compound	space group	case	functional	remark	result	expt.
(110)-oriented Mn₂TaGe surface	Fm3̄m, #225	10.4 Å slab	r²SCAN+rVV10	-	electronic density of states near the Fermi level (within about 0.2 eV) 0.496 states/eV per atom; spin polarization P close to the Fermi level -7.97 %; maximum site-projected spin moment 3.635 μ_B	-
W₂Y₂O₇	R3m, #160	-	r2SCAN	-	shear elastic modulus 55 GPa; Young modulus 151 GPa	-
SnCu₄Ba₂Ge₃	P4̄m2, #115	-	r2SCAN	-	bare plasma frequency ω_pl 4.78 eV; root-mean-square Fermi velocity 6.40 ×10⁵ m/s; ρλ 14.2 ×10⁻¹⁶ Ω m²; lowest free-carrier plasma energy 3.61 eV; maximum Drude plasma frequency 5.27 eV; ρ × λ (best axis) 11.7 ×10⁻¹⁶ Ω m²	-
SnTe	Pnma	-	r²SCAN, of the electrons alone, at long wavelengths	-	double refraction 0.739; refractive index (RI) 4.494	SnTe (rock salt, Fm-3m): refractive index = 6.5 (300 K)
KMgF₃(110)/GdScO₃(100) stack	-	-	r²SCAN+rVV10 with HSE06 band edges	4f levels left out	hole barrier from KMgF₃ into GdScO₃ -3.32 eV; electron barrier from GdScO₃ into KMgF₃ 0.199 eV	-
Al₈TiLa₃	R3m, #160	-	r2SCAN	-	Ti-site V_zz 0.02 ×10²¹ V/m²	-
AgHgC₂O₆	C2/c, #15	-	r2SCAN	-	enthalpy of formation -0.94 eV/atom	-
VPb₂RbCl₈	P2/m, #10	-	r²SCAN+U+rVV10	-	enthalpy of formation -1.49 eV/atom	-
BaNbO₆As	P2₁/c, #14	-	r2SCAN	-	electron Fröhlich coupling constant 10.5; hole Fröhlich coupling constant 7.41; ⟨ħω_LO⟩ 52 meV	-
CaBa₂B₂S₆	C2/m, #12	-	r2SCAN	-	mean on-site force constant Φ_ii of Ba 52 N/m; mean on-site force constant Φ_ii of Ca 90 N/m; mean on-site force constant Φ_ii of B 290 N/m; mean on-site force constant Φ_ii of S 149 N/m	-
(112̄0)-oriented Co₁₂Hf₂P₇ surface	P6̄, #174	CoP-terminated, with P beneath	r2SCAN	-	work function Φ 4.59 eV	-
InBi₂O₆	P321, #150	-	r2SCAN	-	ρλ figure of merit along the worst transport axis 54.0 ×10⁻¹⁶ Ω m²	-
(111)-oriented KNH₂ surface	P2₁/m, #11	H-terminated, with N beneath, from the bulk band edges	r²SCAN+rVV10	-	surface electron affinity χ 0.52 eV	-
PtSnSe₄	Imma, #74	-	SCAN	-	enthalpy of formation -0.44 eV/atom	-
NaCrCO₇S	P2₁, #4	-	r²SCAN+U	-	conduction-band effective mass 3.20 m₀	-
Hf₂Ba₃O₇	I4/mmm, #139	fluorine on the oxygen site, lattice site 4e (0, 0, 0.31), growth environment where the defect forms most readily	r²SCAN with HSE06 band edges	-	formation energy at the VBM for charge state +1 -3.59 eV; formation energy at the VBM for charge state 0 1.58 eV	-
zircon-type ZrSiO₄	-	nitrogen on the oxygen site next to phosphorus on the silicon site	HSE06	-	metastable acceptor level (-/0) above E_v 6.19 eV; metastable acceptor level (-/0) below E_c 0.26 eV; metastable double acceptor level (2-/-) above E_v 5.84 eV; metastable double acceptor level (2-/-) below E_c 0.62 eV	-
InCaF₅	C2/c, #15	-	G0W0 with spin-orbit coupling	-	theoretical electronic band gap 8.71 eV	-
PaRbBr₅	C2/c, #15	-	r²SCAN+rVV10	-	conduction-band effective mass 14.00 m₀	-
SiO₂	P2₁3, #198	-	HSE06	-	theoretical smallest direct gap 7.58 eV; theoretical band-gap energy (incl. SOC) 7.58 eV	SiO2 (P42/mnm): optical gap = 8.75 eV (single crystal, 290 K, optical absorption threshold); SiO2 (amorphous): band gap = 8.8 eV (photoconductivity threshold taken as the gap)
CaTi2O4	I41/a	-	r²SCAN+U shifted to the HSE06 gap	-	theoretical offset of the absorption onset above the band gap 0.18 eV; threshold energy for direct absorption of 10 per micrometer 2.91 eV; coefficient of direct absorption for 589 nm light 0.00 per μm; photovoltaic efficiency limit of a 0.5 μm film from direct optical transitions 12.5 %	-
PdSnS4	P2/m	-	r²SCAN+rVV10	-	closest Pd–S contact distance 2.41 angstrom; closest Sn–S contact distance 2.54 angstrom	-
NaO₂F₂	P1̄, #2	-	HSE06	-	largest absolute integrated magnetization in any O atomic sphere 0.31 μ_B	-
SnPtRu₂Sc₄	R3̄m, #166	-	r2SCAN	-	small-sphere absorption in water over the 400–700 nm range 16 μm²/μm³; small-sphere absorption in water over the 700–1350 nm range 6.3 μm²/μm³	-